When Sr$_3$Ni$_4$Zn$_4$ [Immm] is calculated with DFT-r2SCAN, the bulk modulus B is 64 GPa. We ran r²SCAN and r²SCAN+rVV10 on In2Te3 [Cc] (remark: signs depend on the cell's orientation) and found that its ionic contribution to the Pockels coefficient r$_{33}$ is 9.06 pm/V, its ionic contribution to the Pockels coefficient r$_{13}$ is -5.60 pm/V, its ionic contribution to the Pockels coefficient r$_{11}$ is 2.79 pm/V, its ionic contribution to the Pockels coefficient r$_{51}$ is -0.84 pm/V, its ionic contribution to the Pockels coefficient r$_{53}$ is 1.48 pm/V and its ionic contribution to the Pockels coefficient r$_{23}$ is -1.27 pm/V. When ordered Cd$_{0.8}$Zn$_{0.2}$S$_{0.8}$Se$_{0.2}$ [R3m] (+3.6% biaxial strain in the (0001) plane, other dimensions held) is calculated with DFT-PBEsol (remark: doubtful), the average ε$_∞$ is 6.863 and the directionally averaged long-wavelength refractive index is 2.620. We ran r²SCAN with HSE06's shift on amorphous hafnium silicon strontium oxynitride (Hf$_{0.54}$Si$_{0.35}$Sr$_{0.11}$O$_{0.887}$N$_{0.669}$) (remark: a learned potential made the glass) and found that its theoretical Tauc gap is 3.79 eV and its refractive index n at λ = 633 nm is 2.121. We ran DFT-PBEsol on Ti$_5$Rh$_3$ [Im$\bar{3}$m] and found that its theoretical energy gap is 0.00 eV. We ran DFT-HSE06 on Rb2RuCl4F2 [C2/m, #12] and found that its theoretical energy gap is 2.32 eV. We ran r²SCAN+rVV10 with HSE06 band edges on Sb-site Eu in SbScTe3 [Pnma] (under the most favorable growth conditions for the defect) (remark: further charges may be stable) and found that its formation energy for E$_F$ in the middle of the band gap is 0.27 eV. We ran r²SCAN+rVV10 on Ca6Bi3P [C2/m] and found that its V$_{zz}$(P) is 2.06 ×10²¹ V/m² and its EFG asymmetry (P) is 0.03. We ran r²SCAN+rVV10 on RbBaBiBr6 [P-31c] and found that its E$_f$ is -1.62 eV atom⁻¹. We ran PBE0 on the Pb$_{Al}$ defect in LiZn$_2$AlO$_4$ [I$\bar{4}$2m] (1 in 5) (remark: doubtful) and found that its theoretical largest eigenvalue gap in the neighborhood of the Fermi level is 1.640 eV. We ran DFT-r2SCAN on NbCrSi4 [C2/m] and found that its unscreened plasma energy of the conduction electrons is 3.66 eV, its lowest of the three principal unscreened plasma energies is 2.62 eV, its lowest volume plasmon energy E$_p$ is 20.96 eV, its solar energy absorption of an opaque layer is 52 %, its visible light transmittance of a 10 nm film is 19 % and its hyperbolic bandwidth is 0.00 eV. We ran DFT-r2SCAN on Sc4Co2Ni [R-3m] and found that its largest on-site spin moment (sphere-integrated) is 0.74 Bohr magnetons. We ran DFT-HSE06 on CuNiPdSe$_4$ [Imma] and found that its magnitude of the largest Ni magnetic moment within atomic spheres is 1.22 Bohr magnetons. In experiments on Li2WO4 (R-3), the optical gap is 4.1 eV (direct-transition Tauc fit, Kubelka-Munk Tauc plot). When Li$_2$WO$_4$-IV is calculated with DFT-HSE06, the theoretical direct band gap is 5.37 eV, the theoretical fundamental gap including spin–orbit effects is 5.23 eV and the theoretical minimum vertical band gap in the presence of SOC is 5.35 eV. When chalcopyrite CuAlSe$_2$ [I$\bar{4}$2d] (carriers: holes) is calculated with a thermal average over PBEsol's bands (fitted to HSE06's, with spin-orbit coupling), the conductivity effective mass of holes from the HSE06 band structure is 0.839 m0. We ran DFT-r2SCAN on CeEuN$_2$ [R$\bar{3}$m] and found that its mean Ce Bader volume is 17.1 Å³, its mean Eu Bader volume is 17.8 Å³ and its mean N Bader volume is 15.3 Å³. We ran r²SCAN+rVV10 on PdZrF$_8$ [Cccm] and found that its mass density is 3.79 g/cm³, its E$_{compound}$ − E$_{competing}$ phases is 85 meV per atom and its cohesion energy is 4.41 eV atom⁻¹. We ran MACE-MPA-0 (machine-learned potential) on the neutral V$_{P}$ defect in La$_6$SnP$_2$Se$_3$ [P$\bar{1}$] (36-atom cell, from the pure elements) and found that its E$_f$ is 3.98 eV. In experiments on CdTe (F-43m), the volume is 34.01 Å³/atom (diffraction). We ran AFQMC on zinc-blende CdTe [F$\bar{4}$3m] and found that its volume is 34.4 Å³/atom. We ran DFT-r2SCAN on a (001)-oriented surface of Pr$_2$Ti$_2$O$_5$S$_2$ [I4/mmm] (top layer S, then Pr, from the bulk band edges) (remark: 4f levels left out) and found that its conduction band minimum below the vacuum level is 5.12 eV. We ran DFT-HSE06 on a (10$\bar{1}$0)-oriented surface of BaSiF$_6$ [R$\bar{3}$m] (top layer F (out of 3 F), then 2 F (out of 3 F) and BaSi, from the bulk band edges) and found that its conduction band minimum below the vacuum level is 0.35 eV. When BaZnZr$_2$N$_4$ [Cmcm] is calculated with DFT-r2SCAN, the magnitude of e²qQ/h at the Zn site is 12.8 MHz, the highest NQR transition frequency for Zn is 3.42 MHz, the V$_{zz}$(Zr) is 3.77 ×10²¹ V/m², the EFG asymmetry (Zr) is 0.59, the magnitude of e²qQ/h at the Zr site is 16.1 MHz and the highest NQR transition frequency for Zr is 4.55 MHz. When Ca2AsI [R-3m] is calculated with AMSET (on r²SCAN's bands), the electron mobility (μ$_e$) in the PD is 31.2 cm² V⁻¹ s⁻¹ and the photodiode hole mobility μ$_h$ is 8.8 cm² V⁻¹ s⁻¹. We ran PET-OMat-S (machine-learned potential) on ZrAg$_5$ [P4/mmm] and found that its bulk modulus B is 87 GPa. We ran DFT-r2SCAN on CaHg$_2$ [P6/mmm] and found that its hyperbolic bandwidth is 0.09 eV and its interband ε$_2$ averaged over 800–2500 nm is 22. We ran DFT-r2SCAN on ZrNi$_5$Al$_4$ [P4/mmm] and found that its average Bader charge of Zr is 1.21 e, its average Bader charge of Ni is -1.72 e and its average Bader charge of Al is 1.85 e. When CsCeTeSe [P$\bar{3}$m1] is calculated with r²SCAN+rVV10, the average Bader charge of Cs is 0.76 e, the average Bader charge of Ce is 1.77 e, the average Bader charge of Te is -1.23 e and the average Bader charge of Se is -1.30 e. We ran DFT-r2SCAN on the O 1s core level of TiSnO4 [I41md] (reference: IrO2, in space group 136) and found that its binding energy E$_B$ (E$_{VBM}$ = 0) is 528.24 eV, its chemical shift of the core level is -1.76 eV, its initial-state component of the XPS chemical shift is -3.05 eV and its screening contribution to ΔE$_B$ is 1.29 eV. When Y2Al2Ge2C [I4/mmm] is calculated with DFT-r2SCAN, the V$_{zz}$(Ge) is 3.27 ×10²¹ V/m², the EFG asymmetry (Ge) is 0.00, the magnitude of e²qQ/h at the Ge site is 15.5 MHz, the highest NQR transition frequency for Ge is 2.58 MHz, the V$_{zz}$(C) is -2.13 ×10²¹ V/m² and the EFG asymmetry (C) is 0.00. We ran DFT-r2SCAN on ZrRuIrAl [F$\bar{4}$3m] and found that its theoretical energy gap is 0.24 eV. When WV$_2$Se$_4$Te$_2$ [P3m1] (spins ferromagnetic) is calculated with DFT (LDA), the magnetization M is 0.16 μB/atom. When ordered Zr$_{0.5}$Ti$_{0.5}$MoSi [P4mm] is calculated with DFT-HSE06 (remark: without LO-TO splitting), the highest phonon wavenumber at q = 0 (without LO–TO splitting) is 406 cm-1.